First-principles data

HISS predicts that WO₃ (tungsten trioxide) [P-42₁m] (biaxially strained by -2.25% in the (100) plane) has a volume of 13.4 Å3/atom. In experiments on unstrained WO3 (P21/c), the volume is 13.22 Å³/atom (diffraction). hybrid DFT (HSE06) gives Fe₈Co₂GaSn [I4/mmm] (remark: doubtful: it relaxed to a cell whose proportions differ from the given one's by over 8%) a volume of 13.4 Å3/atom. rSCAN gives GaB₄P₄Sb [I-4] a volume of 14.3 Å3/atom. DFT (r2SCAN) predicts that Be₄ZrN₄ [Pnma] has a volume of 8.7 Å3/atom. rVV10 gives ZnGeTe [P3m1] a volume of 24.7 Å3/atom. r²SCAN+rVV10 predicts that Nb₃Se₄S₂ [P3m1] has a volume of 22.2 Å3/atom. vdW-DF-C09 predicts that CdTiO₃ (cadmium titanate) [I4/mcm] has a volume of 11.0 Å3/atom. Measurements on CdTiO3 (Pna21) find a volume of 11.03 Å³/atom (diffraction). GFN1-xTB (tight binding) predicts that Sn₂GeSi [R-3m] (biaxially strained by +2.4% in the (11-20) plane) has a volume of 28.3 Å3/atom. DFT (r2SCAN) gives CaGd₄ON₄ [I4/m] a volume of 15.2 Å3/atom. HSE12 gives La₂STeH₂ [P-3m1] a volume of 20.2 Å3/atom. MS-PBEl predicts that LiS (lithium disulfide) [P6₃/mmc] (biaxially strained by +3% in the (0001) plane) has a volume of 17.8 Å3/atom. DFT (r2SCAN) gives Ti₄Sn₂N [I4/mmm] a volume of 17.0 Å3/atom.